Calculated properties

SnZnSe2 (R3m), sheet, 1 layer by DFT (LDA) → cleavage energy 0.24 J/m2
Lu2MnCrO7 (Imma) by r²SCAN+U → density 7.96 g/cm³, energy above competing phases 14 meV/atom
NiAs-type platinum monobismuthide by r²SCAN+rVV10 → formation energy -0.27 eV/atom
Al3CuPt (No. 156) by DFT (LDA) → theoretical band gap 0.00 eV
ZnLiBO3 (No. 9) by hybrid DFT (HSE06) → theoretical band gap 5.61 eV
layered perovskite strontium orthotitanate by r²SCAN+rVV10 (remark: or more) → electron mass in the heaviest direction 50 mₑ
LaSrNaF6 (No. 143) by DFT (r2SCAN) → share of the lattice thermal conductivity that is tunnelling between modes at 300 K by the Boltzmann equation in r2SCAN 11 %, ratio of the best direction's lattice thermal conductivity to the worst's at 300 K by the Boltzmann equation in r2SCAN 1.76, share of the heat-carrying phonons' scattering that is by four-phonon collisions at 300 K by the Boltzmann equation in r2SCAN 7 %
K3LuO6 (No. 155) by hybrid DFT (HSE06) → net magnetic moment 0.00 μB/atom
AlB2-type VB2 (P6/mmm) by DFT (r2SCAN) → density of states within about 0.4 eV of the Fermi level 0.373 states/eV per atom
LiKTe (No. 129) by DFT-PBEsol → lattice constant a 4.778 Å, lattice constant c 7.653 Å, density 3.301 g/cm³, mean distance to the nearest neighbour 3.058 Å; vs lab value: a = 4.839, c = 7.717 Å (diffraction)
Zn2NH2F3 (No. 11) by DFT (r2SCAN) → electronic permittivity 2.48
WTiAl10 (P312) by DFT-PBEsol → theoretical band gap 0.00 eV
Ag3RbBr4 (No. 221) by DFT (r2SCAN) → hole mass (harmonic mean over directions) 0.704 m_e
NiAs-type CuSn by vdW-DF-cx (remark: without LO-TO splitting) → highest zone-center phonon frequency 231 cm-1
HgZnSe2 (No. 156) by DFT-PBE → lowest optical phonon at the zone centre (negative if imaginary) 32.00 cm⁻¹
Na3Cl2Br (No. 187) by DFT-PBE → bulk modulus 22 GPa